Calculated properties

r²SCAN+rVV10 run on amorphous Ga66In23Si11 oxide (remark: a learned potential made the glass) finished: density ρ = 5.277 g/cm3, modulus of elasticity in tension = 107.858 GPa, average coordination number of the cations = 4.694, mean nearest-neighbour bond distance = 1.932 angstrom, energy of formation = -2.067 eV per atom
r2SCAN run on Cr5B2P [I4/mcm, no. 140] finished: density ρ = 6.45 g/cm3, energy relative to the most stable decomposition products = 11 meV/atom, cohesive energy per atom = 4.50 eV per atom, Fermi-level density of states = 0.65 per eV per atom
r²SCAN+U run on strontium bismuth manganese oxide (SrBiMn2O6) [I4mm, no. 107] finished: density ρ = 7.13 g/cm3
r2SCAN run on Nd-Ni-Al compound NdNiAl [P-62m, no. 189] finished: density ρ = 6.61 g/cm3, energy relative to the most stable decomposition products = 7 meV/atom, Fermi-level density of states = 0.71 per eV per atom
rVV10 run on C14H8AuSb6O2 [P-1], at 3 GPa finished: density ρ = 4.571 g/cm3, mean NN distance = 1.442 angstrom, first-shell ⟨d⟩ at the Sb site = 2.126 angstrom
PBEsol run on tungsten cobalt silicide (W2Co3Si) [P6_3/mmc, no. 194] finished: density ρ = 13.49 g/cm3, energy relative to the most stable decomposition products = 13 meV/atom, Fermi-level density of states = 1.19 per eV per atom
r²SCAN+rVV10 run on a-Ge10Sb35Se55 (at.%) (remark: a learned potential made the glass) finished: density ρ = 5.111 g/cm3, modulus of elasticity in tension = 21.266 GPa, average coordination number Z = 2.623, mean nearest-neighbour bond distance = 2.607 angstrom, energy of formation = -0.157 eV per atom
PBEsol run on DyAsO4 [I4_1/amd, no. 141] finished: density ρ = 6.320 g/cm3, mean NN distance = 1.807 angstrom, lattice parameter along the a axis = 7.078 angstrom, c = 6.323 angstrom; vs observed: a = 7.063, c = 6.304 Å (diffraction)
r²SCAN+U run on Ni4FeGeO8 [R3m, no. 160] finished: density ρ = 5.76 g/cm3, energy relative to the most stable decomposition products = 50 meV/atom, Fermi-level density of states = 0.24 per eV per atom
PBEsol run on Ca-Co-Au compound Ca2CoAu3 [C2/m, no. 12] finished: density ρ = 10.63 g/cm3, mean NN distance = 2.816 angstrom, lattice parameter along the a axis = 9.179 angstrom, c = 5.357 angstrom, mean distance between the gold site and the 12 closest atoms = 2.958 angstrom
r²SCAN+rVV10 run on BaSc2(SeO3)4 [P-1] finished: density ρ = 4.17 g/cm3, energy relative to the most stable decomposition products = -23 meV/atom, cohesive energy per atom = 4.96 eV per atom
r2SCAN run on Ti2ON [P4/mmm] finished: density ρ = 5.44 g/cm3, energy relative to the most stable decomposition products = 129 meV/atom, Fermi-level density of states = 0.54 per eV per atom